When ZrVSi (space group I4/mmm) is calculated with r²SCAN, the mean atomic volume is 16.5 Å3/atom. Experiment gives ZrVSi (P4/nmm) a volume of 16.41 Å³/atom (diffraction). When barium magnesium tungstate (space group P4/mmm) (P4/mmm configuration, 67% heteroatomic pairs) is calculated with PET-OMAD-S (machine-learned potential), the mean atomic volume is 13.4 Å3/atom. Measurements on Ba2MgWO6 (Fm-3m) find a volume of 13.35 Å³/atom (diffraction). When the Hf-Rh-Zn compound HfRh$_{3}$Zn$_{2}$ (space group P-3m1) is calculated with r²SCAN, the mean atomic volume is 14.5 Å3/atom. We ran GAM on Ga2SbS4 (space group I4/m) and found that its mean atomic volume is 27.1 Å3/atom. When Li4Mn3VS8 (space group R-3m) is calculated with r²SCAN, the mean atomic volume is 16.2 Å3/atom. When iridarsenite (iridium diarsenide) is calculated with optB86b-vdW, the mean atomic volume is 17.8 Å3/atom. Experiment gives it a volume of 17.34 Å³/atom (diffraction). We ran r²SCAN on zinc sulfide (Zn$_{16}$S$_{15}$) (space group I-43m) and found that its mean atomic volume is 19.4 Å3/atom. We ran r²SCAN on silinaite (NaLiSi$_{2}$O$_{5}$·2H$_{2}$O) and found that its mean atomic volume is 9.9 Å3/atom. In experiments on it, the volume is 10.04 Å³/atom (diffraction). We ran GGA-PBEsol on cesium strontium cadmium chloride (Cs$_{2}$SrCdCl$_{6}$) (space group Fm-3m) and found that its mean atomic volume is 31.4 Å3/atom. When calcium technetium fluoride (CaTcF$_{6}$) (space group R-3) is calculated with GAM, the mean atomic volume is 18.7 Å3/atom. When the Lu-Pd-Al compound LuPdAl (space group Imma) is calculated with r²SCAN, the mean atomic volume is 18.2 Å3/atom. We ran r²SCAN on rubidium telluride (space group P6$_{3}$/mmc) and found that its mean atomic volume is 42.8 Å3/atom. We ran HSE on Zr$_{4}$BN$_{3}$ (space group Pm-3m) and found that its mean atomic volume is 12.4 Å3/atom. We ran r²SCAN on V2Co4Ni3 (space group C2/m) and found that its mean atomic volume is 11.0 Å3/atom. When Al$_{4}$NP$_{3}$ (space group P3m1) is calculated with vdW-DF3-opt2, the mean atomic volume is 17.9 Å3/atom. We ran r²SCAN on Mg$_{2}$Hg$_{2}$SSe$_{3}$ (space group P3m1) and found that its mean atomic volume is 27.0 Å3/atom.